r²SCAN+U shifted to the HSE06 gap gives Na$_{2}$AlVF$_{7}$ [Imma, #74] an E$_{onset}$ (direct absorption, α = 1/μm) of 5.16 eV, a calculated absorption onset relative to the band gap of 1.70 eV, an E$_{onset}$ (direct absorption, α = 10/μm) of 9.30 eV, an α$_{dir}$(589 nm) of 0.00 per μm and a photovoltaic efficiency limit of a 0.5 μm film from direct optical transitions of 0.1 %.
HSE06 + spin-orbit coupling gives hole transport in HfTiO$_{4}$ [P1, #1] a Seebeck coefficient at 900 K and a carrier concentration of 1e+18 cm⁻³ of 852 uV/K, a Seebeck coefficient at 900 K and a carrier concentration of 1e+19 cm⁻³ of 654 uV/K, a Seebeck coefficient at 900 K and a carrier concentration of 1e+20 cm⁻³ of 456 uV/K and a Seebeck coefficient at 900 K and a carrier concentration of 1e+21 cm⁻³ of 262 uV/K.
r²SCAN shifted to the HSE06 gap gives Ba$_{8}$Bi$_{4}$Zr$_{3}$O$_{24}$ [I4/mmm, #139] an E$_{onset}$ (direct absorption, α = 1/μm) of 3.98 eV, a calculated absorption onset relative to the band gap of 0.77 eV, an E$_{onset}$ (direct absorption, α = 10/μm) of 4.39 eV, an α$_{dir}$(589 nm) of 0.00 per μm and a photovoltaic efficiency limit of a 0.5 μm film from direct optical transitions of 0.2 %.
r2SCAN meta-GGA gives YScAs [I4/mmm, #139] an absorption cross section per unit volume of a small sphere in water from 400 to 700 nm of 14 μm²/μm³ and an absorption cross section per unit volume of a small sphere in water from 700 to 1350 nm of 8.3 μm²/μm³.
HSE06 hybrid DFT predicts that Y$_{3}$InO$_{6}$ [Cmc2$_{1}$, #36] has a calculated min. direct gap of 4.14 eV and a calculated electronic band gap E$_{g}$ with SOC included of 4.04 eV. In the lab, Y1.5In0.5O3 (alloy, Ia-3) shows a band gap of 4.7 eV (film, UV-vis transmission).
r²SCAN+rVV10 gives amorphous Se$_{54}$As$_{26}$Ge$_{20}$ (remark: a learned potential made the glass) a harmonic specific heat at 100 K of 0.219 kJ/(kg K), a harmonic specific heat at 150 K of 0.265 kJ/(kg K), a harmonic specific heat at 200 K of 0.288 kJ/(kg K), a harmonic specific heat at 250 K of 0.300 kJ/(kg K), a harmonic specific heat at 300 K of 0.307 kJ/(kg K) and a harmonic specific heat at 400 K of 0.315 kJ/(kg K).
r2SCAN meta-GGA gives Na4AgF5 [Immm] a minimum Na–F interatomic distance of 2.25 Å and a minimum Ag–F interatomic distance of 2.34 Å.
r²SCAN+rVV10 gives Fm-3m CoSi2(110) on Pnma Ni2Ge(001) an interfacial work of separation of 4.13 J/m^2, a closest atomic contact across the interface of 2.23 Å and a ΔΦ (CoSi$_{2}$ relative to Ni$_{2}$Ge) of 0.296 eV.
r2SCAN meta-GGA predicts that Sr2Pd2Sn3 [C2/m] has a shear modulus μ of 23.5 GPa, an elastic modulus of 61.8 GPa, a ν of 0.31, a density ρ of 6.97 g/cm3, a bulk modulus B of 53.2 GPa and a universal elastic anisotropy index of 0.79.
OFR2 predicts that BaPbUCoO$_{6}$ [F$\bar{4}$3m, #216] has a largest on-site spin moment of 1.014 μ_B.
r²SCAN+rVV10 gives Pbcn FeAl$_{3}$Si$_{2}$(001)/Fm$\bar{3}$m BaO(100) (remark: this method failed a lab check: work of separation) an interfacial work of separation of 1.40 J/m^2.
r²SCAN+rVV10 predicts that FrCuO [Cmcm, #63] has an electron effective mass along c of 0.32 m_e, an electron effective mass along b of 0.64 m_e and a m$_{e}$*[100] of 3.6 m_e.
MACE-MPA-0 (machine-learned potential) gives HfZrTi2As2 [I4mm] (remark: without LO-TO splitting) a top zone-centre optical mode of 298 cm⁻¹.
r²SCAN+rVV10 shifted to the HSE06 gap gives C$_{3}$H$_{4}$BrN$_{3}$O$_{3}$Pb [Pna2$_{1}$, #33] a long-wavelength refractive index of 1.86, an electronic part of the relative permittivity (ε$_{el}$) of 3.47, a n(589 nm) of 1.91, a birefringence in the long-wavelength limit of 0.081, a Δn(589 nm) of 0.091 and a reciprocal dispersive power of 28.
r²SCAN+U+rVV10 predicts that Tl4VCl7 [C2/m] has a hole effective mass along a direction 33° from [101] of 1.1 m_e, a b-axis hole effective mass of 2.0 m_e and a hole effective mass along a direction 19° from [10$\bar{1}$] of 2.2 m_e.
r²SCAN+rVV10 predicts that AgInGa$_{2}$Br$_{8}$ [P$\bar{3}$, #147] has an energy above hull (E$_{hull}$) of 19 meV atom⁻¹, an E$_{coh}$ per atom of 2.81 eV per atom and a density ρ of 4.56 g/cm3.
HISS+SOC gives CaBiS3 [C2/m] a mean atomic volume of 27.3 Å^3/atom.
r²SCAN + spin-orbit coupling gives LaInPO [R-3m] an intrinsic Seebeck coefficient along the a axis at 900 K of -259 uV/K.
r2SCAN meta-GGA gives RhPt2Bi4 [C2/m] an intensity reflection coefficient at 450 nm of 57 %, an intensity reflection coefficient at 550 nm of 60 %, an intensity reflection coefficient at 633 nm of 62 % and an intensity reflection coefficient at 650 nm of 63 %.
DFT-LDA gives 2H-MoTe$_{2}$ [P6$_{3}$/mmc, #194] (uniaxial strain ε = -1% along [11$\bar{2}$0]) a calculated E$_{g}$^dir of 1.010 eV. Experiment gives unstrained MoTe2 (P63/mmc) a smallest direct gap of 1.06 eV (spectroscopic ellipsometry).
HSE06 hybrid DFT gives K$_{3}$TaF$_{8}$ [P6$_{3}$mc, #186] a calculated VBM–CBM gap of 5.89 eV.
HSE06 + spin-orbit coupling predicts that electron carriers in Li$_{2}$NbO$_{3}$ [C2/m, #12] has a Seebeck coefficient at 300 K and a carrier concentration of 1e+18 cm⁻³ of -640 uV/K, a Seebeck coefficient at 300 K and a carrier concentration of 1e+19 cm⁻³ of -443 uV/K, a Seebeck coefficient at 300 K and a carrier concentration of 1e+20 cm⁻³ of -250 uV/K and a Seebeck coefficient at 300 K and a carrier concentration of 1e+21 cm⁻³ of -87 uV/K.
r²SCAN+U predicts that NaLi$_{2}$NpBr$_{8}$ [P$\bar{1}$, #2] has an energy above hull (E$_{hull}$) of 105 meV atom⁻¹ and a density ρ of 4.01 g/cm3.
DFT (PBEsol) gives Ba2IrCuS6 [I4/m] a density ρ of 5.475 g/cm3, a mean nearest-neighbour (NN) spacing of 2.432 Å, a cell length a of 5.976 Å, a unit cell dimension c of 12.28 Å and a ⟨d$_{NN}$⟩ for S of 2.250 Å.
r²SCAN+D4 predicts that PrRhI [P4/nmm, #129] has a bulk modulus of 29 GPa.
r²SCAN+rVV10 gives Nb$_{2}$PdTe$_{6}$ [C2/m, #12] (remark: metallic, and in good metals electrons carry most of the heat) a K/G of 1.94, a longitudinal speed of sound of 2.78 km s⁻¹, a S-wave velocity V$_{S}$ of 1.54 km s⁻¹, an average elastic wave velocity v$_{m}$ of 1.71 km s⁻¹, a Debye temperature of 169 K and a glass limit of κ$_{lat}$ of 0.36 W/(m K).
r²SCAN+U predicts that GeWO$_{4}$ [C2/c, #15] has an energy above hull (E$_{hull}$) of 239 meV atom⁻¹ and a density ρ of 6.96 g/cm3.
TM predicts that MnP-type PtSi has a DOS near E$_{F}$ (about ±0.4 eV) of 0.241 states/eV per atom.
time-dependent r²SCAN gives LiMgAsS$_{4}$ [I$\bar{4}$, #82] a TDDFT principal electron energy-loss peak position of 18.1 eV.
r²SCAN+U predicts that NiAuO$_{2}$ [P6$_{3}$/mmc, #194] has an average Bader volume of Ni of 7.9 Å3, an average Bader volume of Au of 17.9 Å3 and an average Bader volume of O of 10.2 Å3.
r2SCAN meta-GGA predicts that Fe$_{6}$Co [I4/mmm, #139] has a shear modulus μ of 77.6 GPa, an elastic modulus of 204 GPa, a ν of 0.31, a density ρ of 8.06 g/cm3 and a universal elastic anisotropy index of 1.1.
r2SCAN meta-GGA gives Ti$_{5}$Cu$_{6}$Al [Immm, #71] a mean atomic volume of 14.0 Å^3/atom.